Calculated properties

[HSE] Y4S3O4 (Amm2, no. 38), at 3 GPa: volume = 16 Å³ per atom
[r²SCAN] Mg2Pd6B (Fm-3m, no. 225): interband ε2 (0.5 eV) = 24, interband ε2 (0.75 eV) = 20, interband ε2 (1 eV) = 25, interband ε2 (1.25 eV) = 47, interband ε2 (1.5 eV) = 40, interband ε2 (2 eV) = 21
[HSE] InCu3 (P-6m2, no. 187) (remark: doubtful): density of states within about 0.2 eV of the Fermi level = 0.223 states/eV per atom
[r2SCAN+rVV10 with HSE06 band edges] Ga2TeSe2 (I41md), F on Se's site: emission width at 300 K (hole capture at charge 0) = 0.36 eV
[r²SCAN] TiPt5Al (P4/mmm, no. 123): states at the Fermi level = 0.33 per eV per atom
[r²SCAN] Ba2AgAu2 (C2/m, no. 12): reflectance (450 nm) = 40 %, reflectance (550 nm) = 53 %, reflectance (633 nm) = 56 %, reflectance (650 nm) = 56 %
[r²SCAN] rock-salt protactinium monocarbide: bulk modulus = 180 GPa
[r²SCAN] Y4SnGeN (Cmcm, no. 63), 119Sn Mössbauer effect: isomer shift against CaSnO3 or SnO2 (Sn) = 1.72 mm/s, quadrupole splitting (Sn) = 0.51 mm/s, field gradient Vzz (Sn) = -6.10 ×10²¹ V/m², field gradient's asymmetry (Sn) = 0.06
[r²SCAN] Pd8Bi2Sb (Immm, no. 71): electrons per atom (filled shells, Sb 5s) = 1.6, band centre from the Fermi level (filled shells, Sb 5s) = -10.30 eV, electrons per atom (filled shells, Sb 5p) = 3.2, band centre from the Fermi level (filled shells, Sb 5p) = -4.73 eV
[r²SCAN] Al2B24C (Pnn2): density = 2.69 g/cm³
[r²SCAN] Fe5Co3 (Pmmm, no. 47): resistivity times mean free path along worst axis = 13.5 ×10⁻¹⁶ Ω m², spin polarisation of current = 90 %
[r²SCAN] Nb3B4 (Immm): zero point swelling = 0.67 % of volume, volume at 300 K = 10.55 Å³/atom, density at 300 K = 7.24 g/cm³, static bulk modulus = 282 GPa, bulk modulus at 0 K = 276 GPa, bulk modulus at 300 K = 274 GPa [measured: volume 10.97 Å³/atom (diffraction), density 7.277 g/cm³ (X-ray density)]
[r2SCAN+rVV10] MnH2Se2 (C2/m): plasma frequency = 0.53 eV, rms Fermi velocity = 1.54 ×10⁵ m/s, resistivity times mean free path = 301 ×10⁻¹⁶ Ω m², lowest plasma frequency = 0.06 eV, highest plasma frequency = 0.65 eV, resistivity times mean free path along best axis = 200 ×10⁻¹⁶ Ω m²
[r2SCAN+D3(BJ)-ATM] Mg2GeSiN4 (I-4) (remark: doubtful): hole mass (harmonic mean over directions) = 1.404 m_e
[MS0] TaWV2S8 (P-6m2): density of states within about 0.4 eV of the Fermi level = 0.247 states/eV per atom, spin polarisation near the Fermi level = 2.25 %, largest spin moment on one atom = 1.086 μB
[r2SCAN shifted to the HSE06 gap] marcasite iron ditelluride: refractive index at long wavelengths = 4.11, electronic permittivity = 16.9, refractive index at 589 nm = 5.07, birefringence at long wavelengths = 0.528, birefringence at 589 nm = 0.674, onset of direct absorption at 1 per μm = 1.74 eV
[r²SCAN] Na5Al3F14 (P4/mnc, no. 128) (remark: has imaginary modes; without LO-TO splitting): top optical phonon = 717 cm⁻¹
[r2SCAN+rVV10] Ba2Y3Se6 (C2/m, no. 12): resistivity times mean free path along worst axis = 47.9 ×10⁻¹⁶ Ω m²
[r²SCAN] Ta2WRu (Fm-3m) (remark: doubtful: two programs disagree under PBEsol): resistivity at 300 K = 8 μΩ cm
[HSE] BeCN2 (I-42d, no. 122), N self-interstitial (N_{i}): transition level above valence band (-2/-3) = 5.34 eV, transition level below conduction band (-2/-3) = 0.47 eV
[r²SCAN] NbFeNiRh (Pmmm, no. 47): interband ε2 (3 eV) = 25, interband ε2 (5 eV) = 8.8
[r²SCAN] Ca9CdO10 (C2/m): electron mass (along [10−1]) = 0.48 m_e, electron mass (along [101]) = 0.52 m_e, electron mass (along b) = 0.58 m_e
[HSE] BiCuO4 (Cmmm), +0.5% biaxial strain in the (001) plane (remark: without LO-TO splitting): top optical phonon = 705 cm⁻¹
[r²SCAN] Mg5Zn7Ge6O24 (P1, no. 1): static permittivity = 7